Simulation summary

Q: What does HSE06 give for HfMoGe2 (space group No. 44) (remark: without LO-TO splitting)?
A: The highest zone-center phonon frequency is 276 cm⁻¹.

Task: estimate the MACE-MPA-0 (machine-learned potential) result for MnPt8 (space group No. 139).
Answer: shear modulus (Hill average) 68.95 GPa, Young's modulus (Hill average) 188.9 GPa, elastic constant C11 344.9 GPa, elastic constant C12 172.8 GPa, elastic constant C13 212.2 GPa and elastic constant C33 295.0 GPa

Q: What does r²SCAN give for SrAs2Sc2O7 (space group No. 155)?
A: The lowest optical phonon at the zone centre (negative if imaginary) is 43.49 cm⁻¹, the mean electronic relative permittivity is 3.108, the long-wavelength refractive index (mean over directions) is 1.763 and the birefringence (extraordinary less ordinary index) is -0.083.

Q: What does r²SCAN give for Na5AmNbP4 (space group No. 9)?
A: The other spins edge below the valence band top is 1.13 eV and the other spins edge above the conduction band bottom is 0.39 eV.

Q: What does rev-vdW-DF2 give for SrBi2O6 (space group No. 162)?
A: The calculated least direct gap is 1.42 eV.

Task: estimate the r²SCAN+rVV10 result for 2H graphite (carbon).
Answer: volume 8.7 Å³ per atom
In the lab, it shows a volume of 8.82 Å³/atom (diffraction).

Q: What does r²SCAN give for Ag9Zn2Sn (space group No. 123)?
A: The field gradient Vzz (Zn) is 0.72 ×10²¹ V/m², the field gradient's asymmetry (Zn) is 0.00, the quadrupole coupling size (Zn) is 2.13 MHz, the highest NQR line (Zn) is 0.638 MHz, the field gradient Vzz (Sn) is 1.19 ×10²¹ V/m² and the field gradient's asymmetry (Sn) is 0.00.

Task: estimate the r²SCAN result for Hf2CuAs3 (space group P-4m2).
Answer: colour CIELAB (L*) 75, colour CIELAB (a*) -2, colour CIELAB (b*) 9 and colour CIELAB (C*) 9

Task: estimate the r²SCAN result for the (100) BeCdGe2P4 surface (space group No. 82) (top layer a half-occupied layer of P, then P).
Answer: surface energy 0.74 J/m²

Task: estimate the HSE06 + spin-orbit coupling result for Nb2O3 (niobium(III) oxide) (space group No. 15).
Answer: undoped Seebeck coefficient (best conducting, 300 K) -12 μV/K, undoped Seebeck coefficient (best conducting, 600 K) -25 μV/K, undoped Seebeck coefficient (best conducting, 900 K) -34 μV/K, undoped Seebeck coefficient (second, 300 K) 56 μV/K, undoped Seebeck coefficient (second, 600 K) 94 μV/K and undoped Seebeck coefficient (second, 900 K) 114 μV/K

Task: estimate the r²SCAN+rVV10 result for C21H14F2O2 (space group No. 2).
Answer: mean Bader charge (C) 0.13 e, mean Bader charge (H) 0.08 e, mean Bader charge (O) -1.20 e and mean Bader charge (F) -0.69 e

Task: estimate the r²SCAN + spin-orbit coupling result for V6FeNi (space group No. 200).
Answer: orbital moments (spins along a, Fe) 0.024 μB

Q: What does M06-SX give for ZnN6 (space group No. 5)?
A: The calculated widest gap near the Fermi level is 5.505 eV and the calculated gap between filled and empty levels is 5.505 eV.

Q: What does r²SCAN give for BaAlGe (space group No. 187)?
A: The shear modulus is 38 GPa and the Young's modulus is 90 GPa.

Q: What does optB88-vdW give for ZrNb2P (space group No. 63)?
A: The density of states within about 0.4 eV of the Fermi level is 0.574 states/eV per atom.

Task: estimate the r²SCAN result for FeSb2 (iron diantimonide) (space group No. 140) (at the lattice parameters of FeBi2).
Answer: net magnetic moment 0.95 μB per atom

Q: What does r²SCAN give for the (010) surface of Cd5S2SeTe2 (space group Cm) (8.7 Å film)?
A: The surface energy is 0.32 J/m².

Q: What does PBEsol+DMFT at 600 K with a fixed double counting, paramagnetic give for MnRh4 (space group I4/m)?
A: The paramagnet's gap by DMFT is 0.0 eV, the largest instantaneous local moment along one axis by DMFT is 3.70 μB and the paramagnet's largest lasting local moment along one axis by DMFT is 3.50 μB.

Q: What does r²SCAN+rVV10 give for K4LaCe3S8 (space group No. 166)?
A: The mean Bader charge (K) is 0.81 e, the mean Bader charge (La) is 1.92 e, the mean Bader charge (Ce) is 1.88 e and the mean Bader charge (S) is -1.35 e.

Task: estimate the r²SCAN result for KInO2 (space group P63/mmc) (remark: doubtful).
Answer: hole mass (harmonic mean over directions) 1.761 m_e

Q: What does WC give for MgLi2SnTe4 (space group No. 82) (at 1 GPa)?
A: The calculated band gap is 1.12 eV.

Q: What does r²SCAN give for Y4Zr3O12 (space group No. 1)?
A: The electronic permittivity is 4.26, the ionic permittivity is 16.8, the refractive index is 2.06, the birefringence is 0.047, the reflectance below the gap is 0.121 and the electronic polarisability is 31.0 Å³ per formula unit.

Q: What does GGA-PBEsol give for the (010) Fe5NiAl6 surface (space group No. 65) (t_film = 12.1 Å)?
A: The work function is 4.71 eV.

Q: What does r²SCAN give for Zr5Al3N (space group No. 193)?
A: The colour CIELAB (L*) is 77, the colour CIELAB (a*) is 1, the colour CIELAB (b*) is 3 and the colour CIELAB (C*) is 3.

Task: estimate the r²SCAN result for W2MnFe3 (space group No. 194).
Answer: plasma frequency 2.99 eV, rms Fermi velocity 2.32 ×10⁵ m/s, resistivity times mean free path 13.9 ×10⁻¹⁶ Ω m², lowest plasma frequency 2.76 eV, highest plasma frequency 3.10 eV and resistivity times mean free path along best axis 13.7 ×10⁻¹⁶ Ω m²

Q: What does HSE06 give for Sr4GaSb4 (space group No. 137)?
A: The calculated band gap with spin-orbit coupling is 0.00 eV.

Q: What does r²SCAN + spin-orbit coupling give for C8H16Au2N8Pt (space group P-1)?
A: The valence spin splitting is 0.00 meV, the valence spin splitting coefficient α is 0.00 eV Å, the conduction spin splitting is 0.00 meV and the conduction spin splitting coefficient α is 0.00 eV Å.

Task: estimate the r²SCAN+rVV10 result for Ba6Sb3O2 (space group No. 139).
Answer: colour CIELAB (L*) 56, colour CIELAB (a*) -3, colour CIELAB (b*) -2 and colour CIELAB (C*) 4

Q: What does r²SCAN give for Ba3(BO3)As (space group No. 194)?
A: The energy above hull is 0.0 meV/atom, the cohesive energy is 5.50 eV/atom and the density is 4.91 g/cm³.

Task: estimate the r²SCAN+rVV10 result for BaBSe3 (space group No. 12).
Answer: width of hyperbolic range 2.17 eV and mean interband ε2 from 800 to 2500 nm 0.31

Task: estimate the r²SCAN result for Na3Mn3CrSe8 (space group No. 166).
Answer: volume 22.2 Å³ per atom

Q: What does r²SCAN give for the 193Ir Mössbauer spectrum of SrIrPdGa2 (space group No. 119)?
A: The isomer shift against Ir metal (Ir) is -0.29 mm/s.